DFT results

DFT (r2SCAN) gives MgTiNi (P4/nmm) an energy above the ground-state hull of 42 meV per atom, an E_coh per atom of 3.91 eV/atom, a Fermi-level density of states of 0.86 per eV per atom, an unenhanced Sommerfeld coefficient γ of 6.09 mJ/(mol K²) and a crystallographic density D_x of 4.62 g/cc.
DFT (r2SCAN) gives La2MgPd5 (I4mm) an energy above the ground-state hull of 106 meV per atom, an E_coh per atom of 4.48 eV/atom, a Fermi-level density of states of 0.43 per eV per atom, an unenhanced Sommerfeld coefficient γ of 8.00 mJ/(mol K²) and a crystallographic density D_x of 8.49 g/cc.
r2SCAN+rVV10 predicts that Bi2GeSe4 (R3m) has a C_v(50 K) of 87.5 J/(mol K), a C_v(100 K) of 140.7 J/(mol K), a C_v(200 K) of 164.5 J/(mol K), a C_v(298 K) of 170.1 J/(mol K), a C_v(600 K) of 173.6 J/(mol K) and a C_v(1000 K) of 174.3 J/(mol K).
DFT (r2SCAN) predicts that Ca2MgSn2 (P4/mbm) has an energy above the ground-state hull of 82 meV per atom, an E_coh per atom of 3.09 eV/atom, a Fermi-level density of states of 0.33 per eV per atom, an unenhanced Sommerfeld coefficient γ of 3.95 mJ/(mol K²), a crystallographic density D_x of 3.97 g/cc and an energy of formation including the spin-orbit interaction of -0.609 eV/atom.
DFT (r2SCAN) gives TaGe2 (P6_222) a volume V at T = 300 K of 16.19 Å³/atom, a theoretical density at a temperature of 300 K of 11.16 g/cc, a static bulk modulus B_0 of 162 GPa, a bulk modulus (0 K) of 159 GPa, a bulk modulus (300 K) of 156 GPa and a C_p(300 K) of 72.6 J/(mol K). When it is measured, the volume is 15.79 Å³/atom (diffraction) and the density is 11.28 g/cm³ (CrSi2 type, pycnometric).
PBEsol+DMFT gives the (010) surface of LaYFe2CGe2 (Cm) (6.0 Å film) a Sommerfeld parameter γ of 36.659 mJ/(mol K²).
DFT (r2SCAN) predicts that Pd5B2 (C2/c) has a C_v(50 K) of 44.8 J/(mol K), a C_v(100 K) of 95.9 J/(mol K), a C_v(200 K) of 139.3 J/(mol K), a C_v(298 K) of 155.4 J/(mol K), a C_v(600 K) of 169.4 J/(mol K) and a C_v(1000 K) of 172.9 J/(mol K).
PET-OMAD-S (machine-learned potential) predicts that roquesite (CuInS2) has a mean coefficient of linear thermal expansion at T = 300 K of 5.315 ppm/°C, a mode-averaged Grüneisen parameter at T = 300 K of 0.630, a constant-pressure heat capacity at 300 K of 92.00 J/(mol K) and an entropy at 298.15 K of 136.56 J/(mol K).
DFT (r2SCAN) predicts that BaSr(CO3)2 (C2/c) has a C_v(50 K) of 45 J/(mol K), a C_v(100 K) of 98 J/(mol K), a C_v(200 K) of 140 J/(mol K), a C_v(298 K) of 164 J/(mol K), a C_v(600 K) of 209 J/(mol K) and a C_v(1000 K) of 231 J/(mol K).
PBEsol+DMFT gives Hf2VIn (P4/mmm) (ε_biax = -0.5% in the (001) plane) a Sommerfeld parameter γ of 16.616 mJ/(mol K²).
PBEsol+DMFT gives Sc6RuP2 (P-62m) a Sommerfeld parameter γ of 27.990 mJ/(mol K²).
DFT (r2SCAN) gives HfNb2Si2 (P4/mbm) an energy above the ground-state hull of 10 meV per atom, an E_coh per atom of 6.52 eV/atom, a Fermi-level density of states of 0.21 per eV per atom, an unenhanced Sommerfeld coefficient γ of 2.45 mJ/(mol K²), a crystallographic density D_x of 8.51 g/cc and an energy of formation including the spin-orbit interaction of -0.806 eV/atom.
DFT (r2SCAN) predicts that CrFeRh14 (P4/mmm) has an energy above the ground-state hull of 14 meV per atom, an E_coh per atom of 5.33 eV/atom, a Fermi-level density of states of 1.12 per eV per atom, an unenhanced Sommerfeld coefficient γ of 42.1 mJ/(mol K²) and a crystallographic density D_x of 11.8 g/cc.
PBEsol+DMFT gives CoPt2Al4 (R-3m) (ε_biax = +1.2% in the (0001) plane) a Sommerfeld parameter γ of 3.024 mJ/(mol K²).
DFT (r2SCAN) gives NiPt2Sn4 (C2/m) an energy above the ground-state hull of 56 meV per atom, an E_coh per atom of 4.53 eV/atom, a Fermi-level density of states of 0.44 per eV per atom, an unenhanced Sommerfeld coefficient γ of 7.21 mJ/(mol K²), a crystallographic density D_x of 10.65 g/cc and an energy of formation including the spin-orbit interaction of -0.356 eV/atom.
DFT (r2SCAN) gives Ti3WN4 (Pm-3m) an energy above the ground-state hull of 138 meV per atom, an E_coh per atom of 6.59 eV/atom, a Fermi-level density of states of 0.49 per eV per atom, an unenhanced Sommerfeld coefficient γ of 9.28 mJ/(mol K²), a crystallographic density D_x of 8.28 g/cc and an energy of formation including the spin-orbit interaction of -1.432 eV/atom.
DFT (PBEsol) gives zircon-type CaCrO4 (2.5 GPa) a minimum optical phonon frequency ω_min at the Γ point (imaginary modes negative) of 28.69 cm⁻¹, a mean coefficient of linear thermal expansion at T = 300 K of 5.123 ppm/°C, a mode-averaged Grüneisen parameter at T = 300 K of 0.609, a constant-pressure heat capacity at 300 K of 109.62 J/(mol K) and an entropy at 298.15 K of 119.10 J/(mol K). Experimentally, CaCrO4 (I41/amd) at ambient pressure has a linear thermal expansion coefficient of 20.6 10⁻⁶/K (powder, along c, 298 to 848 K, variable-temperature X-ray diffraction) and a standard entropy of 134 J/(mol K) (298.15 K).
DFT (r2SCAN) gives NbMn12 (I-4m2) an energy above the ground-state hull of 107 meV per atom, an E_coh per atom of 3.38 eV/atom, a Fermi-level density of states of 0.38 per eV per atom, an unenhanced Sommerfeld coefficient γ of 11.6 mJ/(mol K²) and a crystallographic density D_x of 6.55 g/cc.
PBEsol+DMFT gives SrRhNiBiSb (P4/nmm) (under +6.75% shear between [100] and [001]) a Sommerfeld parameter γ of 8.800 mJ/(mol K²).
DFT (r2SCAN) predicts that Ti5Ta5Mo2 (C2/m) has an energy above the ground-state hull of 68 meV per atom, an E_coh per atom of 6.22 eV/atom, a Fermi-level density of states of 1.19 per eV per atom, an unenhanced Sommerfeld coefficient γ of 33.6 mJ/(mol K²), a crystallographic density D_x of 10.79 g/cc and an energy of formation including the spin-orbit interaction of -0.018 eV/atom.
r2SCAN+rVV10 predicts that Pt2CrS6 (C2/m) has an energy above the ground-state hull of 76 meV per atom, an E_coh per atom of 4.34 eV/atom, a Fermi-level density of states of 0.36 per eV per atom, an unenhanced Sommerfeld coefficient γ of 7.56 mJ/(mol K²), a crystallographic density D_x of 6.19 g/cc and an energy of formation including the spin-orbit interaction of -0.518 eV/atom.
DFT (r2SCAN) predicts that ScMgZrPd (P4mm) has an energy above the ground-state hull of 81 meV per atom, an E_coh per atom of 4.27 eV/atom, a Fermi-level density of states of 0.94 per eV per atom, an unenhanced Sommerfeld coefficient γ of 8.88 mJ/(mol K²) and a crystallographic density D_x of 5.58 g/cc.
DFT (r2SCAN) gives ZrTi2Co2 (Cmc21) an energy above the ground-state hull of 180 meV per atom, an E_coh per atom of 5.05 eV/atom, a Fermi-level density of states of 0.86 per eV per atom, an unenhanced Sommerfeld coefficient γ of 10.20 mJ/(mol K²) and a crystallographic density D_x of 6.49 g/cc.
DFT (r2SCAN) gives Y13Ru2 (P-1) an energy above the ground-state hull of 52 meV per atom, an E_coh per atom of 4.51 eV/atom, a Fermi-level density of states of 0.90 per eV per atom, an unenhanced Sommerfeld coefficient γ of 31.6 mJ/(mol K²) and a crystallographic density D_x of 4.82 g/cc.
DFT (r2SCAN) predicts that ScZrCu3 (C2/m) has an energy above the ground-state hull of 94 meV per atom, an E_coh per atom of 4.40 eV/atom, a Fermi-level density of states of 0.46 per eV per atom, an unenhanced Sommerfeld coefficient γ of 5.40 mJ/(mol K²) and a crystallographic density D_x of 6.73 g/cc.
DFT (r2SCAN) predicts that Y4GeAsS2 (P2/m) has an energy above the ground-state hull of 15 meV per atom, an E_coh per atom of 5.55 eV/atom, a Fermi-level density of states of 0.21 per eV per atom, an unenhanced Sommerfeld coefficient γ of 4.00 mJ/(mol K²) and a crystallographic density D_x of 5.05 g/cc.
DFT (r2SCAN) gives LaIr2Si2 (I4/mmm) (temperature: 2300, phases: both) a ΔH_fus at 2300 K (AIMD) of 202.5 kJ/mol, a first-principles MD volume change ΔV/V_cryst on going from the crystalline to the molten state at 2300 K of 9.3 %, a ρ_melt at T = 2300 K from ab initio MD of 9.15 g/cc, a N(E_F) (liquid, 2300 K, AIMD) of 0.55 per eV and atom and a crystal volume V at T = 2300 K from ab initio MD of 19.23 Å³/atom.
DFT (r2SCAN) predicts that SrAu2Al2 (I4/mmm) has an energy above the ground-state hull of 0.0 meV per atom, an E_coh per atom of 3.87 eV/atom, a Fermi-level density of states of 0.49 per eV per atom, an unenhanced Sommerfeld coefficient γ of 5.70 mJ/(mol K²), a crystallographic density D_x of 8.29 g/cc and an energy of formation including the spin-orbit interaction of -0.731 eV/atom.
DFT (r2SCAN) predicts that Y2TaRu5B2 (P4/mbm) has an energy above the ground-state hull of 0.0 meV per atom, an E_coh per atom of 6.55 eV/atom, a Fermi-level density of states of 0.56 per eV per atom, an unenhanced Sommerfeld coefficient γ of 13.3 mJ/(mol K²), a crystallographic density D_x of 10.2 g/cc and an energy of formation including the spin-orbit interaction of -0.541 eV/atom.
DFT (r2SCAN) gives ScPt5Al (P4/mmm) an energy above the ground-state hull of 72 meV per atom, an E_coh per atom of 6.10 eV/atom, a Fermi-level density of states of 0.58 per eV per atom, an unenhanced Sommerfeld coefficient γ of 9.66 mJ/(mol K²), a crystallographic density D_x of 15.51 g/cc and an energy of formation including the spin-orbit interaction of -0.914 eV/atom.
DFT (r2SCAN) predicts that Dy2Pt7In16 (Cmmm) (remark: 4f levels left out) has an energy above the ground-state hull of 8 meV per atom, a Fermi-level density of states of 0.40 per eV per atom, an unenhanced Sommerfeld coefficient γ of 23.8 mJ/(mol K²), a crystallographic density D_x of 10.8 g/cc and an energy of formation including the spin-orbit interaction of -0.639 eV/atom.
PBEsol+DMFT gives Pb2NbTaO6 (P4/mmm) (8 GPa) a Sommerfeld parameter γ of 12.14 mJ/(mol K²).